Simulation summary

Calculations on Ba2PdF6 [Cmce] with r2SCAN yield an average Bader volume per Ba atom of 24.2 Å³, an average Bader volume per Pd atom of 18.9 Å³ and an average Bader volume per F atom of 15.7 Å³.

Calculations on Co2AgGe4 [R-3m] with r2SCAN yield an E_f of 0.0 eV per atom.

Calculations on CeS2Cl2 [C2/m] with r²SCAN+rVV10 yield a calculated smallest direct gap of 0.63 eV.

Experiment gives HfTaNb (alloy, Im-3m) a Debye temperature of 189 K (calorimetric, relaxation calorimetry). With MACE-MPA-0 (machine-learned potential), we obtain for HfTaNb [P3m1] an elastic stiffness c44 of 32.85 GPa, a Hill-averaged Poisson ratio of 0.401, an aggregate compressional wave velocity VP of 3.747 km/s, an isotropic aggregate VS of 1.524 km/s and a Debye characteristic temperature from elastic data of 190.9 K.

With r2SCAN, we obtain for VAs2 [C2/m] a solar absorptance αs (opaque) of 49 %, a visible light transmittance of a 10 nm film of 16 %, a bandwidth of hyperbolic dispersion of 0.00 eV and a mean imaginary part of the interband dielectric function from 800 to 2500 nm of 19.

Calculations on C6H6MnO6S [Pnma] with r²SCAN+rVV10 shifted to the HSE06 gap yield a refractive index along the a axis at 589 nm of 1.59, an index of refraction for b-polarized light (589 nm) of 2.06 and an index of refraction along c at a wavelength of 589 nm of 1.87.

With r²SCAN+rVV10, we obtain for Rb3MgNp3S8 [C2/m] a magnetic moment of 0.7 μ_B/atom.

With r2SCAN, we obtain for Pd3Al2 [I4/mmm] an E_f of -0.8 eV per atom.

With r2SCAN, we obtain for NaRhF6 [R-3] a density ρ of 3.547 g/cm³ and an avg. NN distance rNN of 1.919 angstrom.

Calculations on Ca on Y's site in LiCaYBr6 [P-31c] (in the growth that favours it most) with r²SCAN+rVV10 with HSE06 band edges (remark: further charges may be stable) yield a formation energy for EF in the middle of the band gap of 0.30 eV.

Calculations on FrV2SbO8 [P-3] with r²SCAN shifted to the HSE06 gap yield a photon energy hν at the 1 per micron onset of direct absorption of 4.58 eV, a calculated blueshift of the absorption onset from the bandgap of 0.13 eV, a photon energy hν at the 10 per micron onset of direct absorption of 5.17 eV, an absorption coefficient at 589 nm from direct transitions of 0.00 per μm and a photovoltaic efficiency limit of a 0.5 μm film from direct optical transitions of 0.0 %.

Calculations on NiMnCl4 [P2/m] with r²SCAN+U+rVV10 yield a mean Ni spin moment together with the spin it induces in its surroundings of 2 Bohr magnetons and a mean Mn spin moment together with the spin it induces in its surroundings of 5 Bohr magnetons.

With r2SCAN, we obtain for L10 MnGa a cell volume per atom of 14 A^3/atom.

With r²SCAN+rVV10, we obtain for a film of CuAl2(110) on RhF3(0001) a minimum distance across the interface d_min of 1.72 angstrom and an interfacial dipole energy of -2.34 eV.

Calculations on MgCdZn3O5 [Imm2] with PBEsol yield a cell volume per atom of 13 A^3/atom.

Calculations on In4PbGe3Te4 [Pm] (biaxially strained by +2.25% in the (001) plane) with rVV10 (remark: doubtful) yield a strain energy of 7.065 meV per atom.